MgSc₂O₄ (Fd-3m) / r2SCAN0 / calculated VBM–CBM gap 6.91 eV
CsKCl₂F₂ (I4mm) / r²SCAN / calculated VBM–CBM gap 3.21 eV
orthorhombic CaSnO₃ / HSE06 with spin-orbit coupling / calculated VBM–CBM gap 4.18 eV; vs observed: optical gap = 4.44 eV (at an unstated temperature)
La₂Sc₃Ge₄ (P2₁/c) / r²SCAN / calculated VBM–CBM gap 0.00 eV
In4Te3 (Pnnm) / HSE06 / calculated VBM–CBM gap 0.62 eV; vs observed: band gap = 0.48 eV
Rb₂SeI₄ (I4/mmm) / HSE06 / calculated VBM–CBM gap 2.32 eV
MgTiNi2Bi2 (I-42d) / HSE06 / calculated VBM–CBM gap 0.45 eV
Cd0.1Mg0.9CN2 (R-3m), random alloy / HSE06 / calculated VBM–CBM gap 4.75 eV
CdGeBi₂ (I-42d) / r²SCAN / calculated VBM–CBM gap 0.00 eV
SrCdAl₄ (Cmmm) / PBEsol / calculated VBM–CBM gap 0.00 eV
TaFeCoPt (Pmmm) / r²SCAN / calculated VBM–CBM gap 0.00 eV
Be₂SnSiAs₄ (I-4) / G0W0 with spin-orbit coupling / calculated VBM–CBM gap 1.43 eV